DFT results

ZnNi₉Nb₂ (space group P4/mmm, no. 123) was studied in DFT-r2SCAN, where its worst-axis ρ0λ equals 60.9 ×10⁻¹⁶ Ω m².
Within r2SCAN+U, CrMnO₃ (space group P1̄, no. 2) is found to have an elastic stiffness constant C24 of 14.9 GPa, an elastic stiffness constant C25 of -11.8 GPa, an elastic stiffness constant C26 of 0.4 GPa, an elastic stiffness constant C34 of 34.9 GPa, an elastic stiffness constant C35 of -17.1 GPa and an elastic stiffness constant C36 of -0.6 GPa.
Within DFT-r2SCAN, InP₄N₇ (space group Pmn2₁, no. 31) is found to have a largest component of the Pockels tensor of 2.50 pm/V, a largest product of the cubed refractive index and the Pockels coefficient of 26.3 pm/V and a maximum electro-optic figure of merit n³r/ε (ε along the field) of 1.87 pm/V.
VCoMg₃₀O₃₂ (space group P4/mmm, no. 123) was studied in r2SCAN+U shifted to the HSE06 gap, where its real part of the refractive index at 589 nm with the electric field perpendicular to c equals 1.72 and its index of refraction along c at a wavelength of 589 nm equals 1.82.
Within DFT-PBEsol, Ga₃PdAgRhY₃ (space group P6̄, no. 174) is found to have a formation energy per atom of -0.8 eV atom⁻¹.
Within r2SCAN+U, PuLiK₂Cl₅ (space group Cmc2₁, no. 36) is found to have a calculated E_gap of 0.5 eV.
Au₂Sc₇S₂ (space group Imm2, no. 44) was studied in DFT-r2SCAN, where its n(Sc 3d) per atom summed over filled states equals 1.9, its centroid of the occupied Sc 3d PDOS (EF = 0) equals -1.86 eV, its n(Au 5d) per atom summed over filled states equals 9.5, its centroid of the occupied Au 5d PDOS (EF = 0) equals -5.50 eV, its n(S 3p) per atom summed over filled states equals 4.8 and its centroid of the occupied S 3p PDOS (EF = 0) equals -5.34 eV.
Ga₆Fe₈Mn₂Cd₅S₂₈ (space group P1, no. 1) was studied in DFT-r2SCAN (remark: the magnetic order is undecided), where its magnetic moment per atom equals 0.2 μB per atom.
Within RPA, alpha-MnAs (space group P63/mmc) (on the r2SCAN structure) (remark: from α-Mn and grey As) is found to have a formation energy per atom of -0.4 eV atom⁻¹. As measured, MnAs (P63/mmc) has a formation enthalpy of -56.9 kJ/mol.
A substitutional As impurity at the Sn site in Sn₂FeNb₆ (space group P31m, no. 157) (on 1 of 6 sublattice sites) was studied in DFT-HSE06, where its energy of substitution equals -1.7 eV.
Within DFT-r2SCAN, Ag₂Au₂CaBa (space group C2/m, no. 12) is found to have a lattice parameter along the a axis of 8.282 Å, a b lattice parameter of 4.785 Å, a c-axis lattice parameter of 7.792 Å, a calculated density of 8.464 g/cc, an avg. NN distance rNN of 2.965 Å and an average bond length from Ba to its 14 closest atoms of 3.645 Å.
PdIr₂Ni (space group R3̄m, no. 166) was studied in DFT-r2SCAN, where its ε″ (interband, 3 eV) equals 15 and its ε″ (interband, 5 eV) equals 5.3.
Within DFT-r2SCAN, La2PtSn3 (space group Cm) is found to have a La-5d N(EF) per eV per La atom of 0.49, a La-4f N(EF) per eV per La atom of 0.066, a Pt-5d N(EF) per eV per Pt atom of 0.15, a Sn-5s N(EF) per eV per Sn atom of 0.025 and a Sn-5p N(EF) per eV per Sn atom of 0.23.
Within DFT-r2SCAN, Mg3Pd2AgIn3 (space group P-62m) is found to have a plasma frequency of 5.73 eV, an RMS Fermi velocity of 8.89 ×10⁵ m/s, a ρλ of 14.5 ×10⁻¹⁶ Ω m², a lowest plasma frequency ωp of 5.64 eV, a maximum Drude plasma frequency of 5.78 eV and an electrical resistivity times electron mean free path (ρ·λ) for transport along the best axis of 13.7 ×10⁻¹⁶ Ω m².
Ca3ScAu4 (space group P4/mmm) (-4.5% biaxial strain in the (001) plane, other dimensions held) was studied in DFT-r2SCAN, where its density of states N(E) averaged over approximately EF ± 0.2 eV equals 0.611 states/eV per atom and its half-trace of the in-plane stress tensor (compression negative) equals -8.222 GPa.
Within r2SCAN+rVV10, ordered K₁.₅Na₀.₅Po (space group Ibam, no. 72) is found to have an E_above_hull of 36 meV/atom, a cohesive energy of 2.49 eV atom⁻¹, a calculated density of 3.85 g/cc and a spin-orbit-corrected formation energy per atom of -0.961 eV atom⁻¹.